Calculated properties

Within r²SCAN, W2O3(PO4)2 (Pnma, No. 62) is found to have a me* (DOS) of 5.0 m0, an effective DOS Nc (T = 300 K) of 2.8e+20 per cm³, an energy difference between the first and second conduction bands of 0.00 eV, a mh of 7.0 m0, a hole DOS effective mass of 9.4 m0 and a VB effective density of states at 300 K of 7.2e+20 per cm³.

Within r²SCAN, TiTaSb (I4/mmm, No. 139) is found to have a density of 9.93 g/cc, a decomposition energy ΔEd (compound minus competing phases) of 5 meV/atom, a cohesive energy per atom of 5.46 eV atom⁻¹ and a density of states at the Fermi level of 0.54 per eV per atom.

Within r²SCAN+rVV10, Ba2(CN2)ICl (Cm, No. 8) is found to have a me* (DOS) of 0.50 m0, an effective DOS Nc (T = 300 K) of 9e+18 per cm³, an energy difference between the first and second conduction bands of 0.48 eV, a mh of 12 m0, a hole DOS effective mass of 19 m0 and a VB effective density of states at 300 K of 2.1e+21 per cm³.

Within r²SCAN, MnPdAuZn (I-4m2, No. 119) is found to have a magnetization M of 1.09 μB per atom.

Ni2VSi (Pmc21, No. 26) was studied in r²SCAN, where its density equals 6.991 g/cc, its mean distance to the closest neighbouring atom equals 2.303 Å, its lattice parameter a equals 3.820 Å, its cell parameter along the b axis equals 5.436 Å, its lattice parameter c equals 4.493 Å and its average V-site bond length (6 nearest neighbors) equals 2.526 Å.

CaPbMn2F8 (Cmmm) was studied in HSE, where its largest unsigned sphere-projected magnetic moment among manganese sites equals 4.24 Bohr magnetons.

Within r²SCAN+rVV10, In2SeS2 (I41md, No. 109) is found to have a vibrational free energy at 50 K of 31 meV/atom, a vibrational free energy at 100 K of 25 meV/atom, a vibrational free energy at 200 K of 1 meV/atom, a vibrational free energy at 298 K of -32 meV/atom, a vibrational free energy at 600 K of -178 meV/atom and a vibrational free energy at 1000 K of -430 meV/atom.

Within r²SCAN+rVV10, K6Cl5F (C2/m) is found to have a number of 3p electrons per potassium atom in filled states of 6.0, a DOS-weighted average of E − E_VBM over occupied K 3p states of -10.85 eV, a number of 3p electrons per chlorine atom in filled states of 5.8, a DOS-weighted average of E − E_VBM over occupied Cl 3p states of -0.49 eV, a number of 2p electrons per fluorine atom in filled states of 5.8 and a DOS-weighted average of E − E_VBM over occupied F 2p states of -0.95 eV.

CsCd2 (Imma, No. 74) was studied in r²SCAN, where its number of 5p electrons per cesium atom in filled states equals 6.0, its occupied Cs 5p band center relative to the Fermi level equals -10.25 eV, its number of 4d electrons per cadmium atom in filled states equals 10 and its occupied Cd 4d band center relative to the Fermi level equals -9.13 eV.

TaPd (P4/nmm, No. 129) (+2% [100] uniaxial strain, lateral dimensions fixed) was studied in HSE, where its calculated electronic band gap equals 0.00 eV.

Within r²SCAN, V6MoCr5 (Cmmm, No. 65) is found to have an atomic volume of 13.0 Å³/atom.

Within GGA-PBEsol, YBaCuFeO5 (P4mm, No. 99) (uniaxial strain ε = +2% along [001]) (remark: not the ground state) is found to have a magnetization M of 0.49 μB per atom.

Ag2MoBr6 (R-3, No. 148) (+1% [11-20] uniaxial strain, lateral dimensions fixed) was studied in PBEsol+DMFT, where its largest long-lived d-shell local moment in the paramagnetic state equals 2.099 Bohr magnetons and its highest instantaneous on-site magnetic moment of the d electrons equals 2.568 Bohr magnetons.

In experiments on K2MnS2 (Ibam), the ordered moment is 2.279 μB (orthorhombic K2MnS2 type, single crystal, for Mn, 4 K, single-crystal neutron diffraction). Within r²SCAN, K2MnS2 (Ibam, No. 72) is found to have a maximum magnetic moment on an individual atom of 4.06 Bohr magnetons, a μ_0M_s of 0.00 T and an energy of the lowest non-ferromagnetic order relative to the ferromagnetic state of -203 meV per magnetic atom.

Within GGA-PBEsol, WRuIr2 (I-4m2, No. 119) (using the WRuNi2 cell parameters) is found to have a lowest optical phonon frequency at Γ (imaginary shown as negative) of 182.3 cm-1.

O on F's site in BaTiF6 (R-3m) was studied in HSE, where its E(2+/3+) - E_VBM equals 0.51 eV, its E_CBM - E(2+/3+) equals 6.20 eV, its E(+/2+) - E_VBM equals 1.34 eV, its E_CBM - E(+/2+) equals 5.37 eV, its E(0/+) - E_VBM equals 2.03 eV and its E_CBM - E(0/+) equals 4.68 eV.

L12 Ni3Ge (uniaxial strain ε = +0.8% along [111]) was studied in LDA, where its lowest optical phonon frequency at Γ (imaginary shown as negative) equals 168.7 cm-1.

C14H18CdO12S2 (P-1) was studied in r²SCAN+rVV10, where its elastic constant C11 equals 54.2 GPa, its elastic constant C12 equals 15.5 GPa, its elastic constant C13 equals 27.0 GPa, its elastic constant C22 equals 25.4 GPa, its elastic constant C23 equals 16.6 GPa and its elastic constant C33 equals 90.0 GPa.

Zr0.48Ta0.29Al0.18Si0.05O2.06 glass was studied in r²SCAN+rVV10 (remark: a learned potential made the glass), where its constant-volume specific heat (harmonic approximation, 500 K) equals 0.492 J/(g K) and its constant-volume specific heat (harmonic approximation, 600 K) equals 0.511 J/(g K).

Within HSE, Hf3Ir6Zn2Ga (Immm, No. 71) is found to have a heat of formation of -0.91 eV atom⁻¹.

InSn4Se5 (Immm, No. 71) was studied in r²SCAN+rVV10, where its electronic DOS at the Fermi energy equals 0.17 per eV per atom.

Within r²SCAN+rVV10, SiSeS (Cmmm, No. 65) (temp. 600 K) is found to have a lattice thermal conductivity along the a axis within a single 100 nm grain of 0.45 W/m-K, a lattice thermal conductivity along the b axis within a single 100 nm grain of 0.32 W/m-K and a lattice thermal conductivity along the c axis within a single 100 nm grain of 8.1 W/m-K.

Within GGA-PBEsol, Mo3PtNi2 (Cmmm, No. 65) is found to have a calculated electronic band gap of 0.00 eV.

Within r²SCAN, PbRe2O8 (lead perrhenate) (P31m, No. 157) is found to have a highest polar LO phonon frequency of 1015 cm-1.

La3AlO (Pm-3m, No. 221) (using the La3SnO cell parameters) was studied in r²SCAN, where its orientationally averaged unscreened plasma frequency equals 3.811 eV and its ⟨ρλ⟩ (orientational average) equals 18.95 10⁻¹⁶ Ω m².

Within r²SCAN, NiRh4Pt5 (Pmmm, No. 47) is found to have a frequency of the uppermost Ni NQR line of 4.41 MHz.

YScAgGa (F-43m, No. 216) was studied in r²SCAN, where its optical dielectric constant (real part, 633 nm) equals 0.14 and its optical dielectric constant (imaginary part, 633 nm) equals 15.

Within GGA-PBEsol, Zr4PtIn3 (P4/mmm, No. 123) (remark: without LO-TO splitting) is found to have a highest optical phonon frequency at Γ of 196 cm-1.

Ru2AlSi2 (P-3m1, No. 164) was studied in GGA-PBEsol (remark: without LO-TO splitting), where its highest optical phonon frequency at Γ equals 387 cm-1.

Ba3Cu3Ge20 (Pm-3n, No. 223) was studied in r²SCAN+rVV10, where its density equals 5.80 g/cc, its decomposition energy ΔEd (compound minus competing phases) equals 70 meV/atom, its cohesive energy per atom equals 4.05 eV atom⁻¹ and its density of states at the Fermi level equals 0.36 per eV per atom.

SrPbTi2O6 (Amm2, No. 38) was studied in r²SCAN, where its VB1–VB2 splitting equals 1.08 eV.

S on Si's site in diamond cubic Si (Fd-3m) was studied in r²SCAN with HSE06 band edges (remark: further charges may be stable), where its number of unpaired electrons (q = +2) equals 0.00, its number of unpaired electrons (q = +1) equals 1 and its number of unpaired electrons (q = 0) equals 0.00.